Simulation summary

formula	symmetry	case	method	calculated band gap [eV]	measured
NaScSi2O6	Pbcn	-	DD-r2SCANH	9.09	-
LiSr2NTe	P4/mmm	-	HSE06	0.95	-
Cd2TiSnO6	R3	-	HSEsol	3.65	-
LiAl2SbO6	R3	-	HSE06	5.64	-
Rb2LiYBr6	I4/m	-	HSE06	5.49	-
hcp Y	-	-	PBEsol+SOC	0.00	band gap = 0 eV (α, a metal, no gap)
LiCuZnTe2	P-4m2	-	HSEsol	1.74	-
InAlN2	P3m1	on the lattice of GaAlN2	PBEsol0	3.31	Al0.5In0.5N (alloy, wurtzite, P63mc): optical gap = 2.56 eV (film, sputtered on sapphire, degenerate n-type 10^20-10^21 cm-3, Burstein-Moss shifted)
half-Heusler ScNiSb	F-43m	+1.5% biaxial strain in the (001) plane	GW (G₀W₀@PBE)	0.54	unstrained ScNiSb (F-43m): band gap = 0.38 eV (Arrhenius fit of resistivity)
Mg3CdS4	Cmmm	-	HSE06	2.67	-
Hg3SnF6	C2/m	-	r2SCAN	2.37	-
CdZn3O4	P3m1	-	HSE06@PBE	1.73	CdZn3O4 (alloy, P63mc): band gap = 2.46 eV (film, near-band-edge luminescence)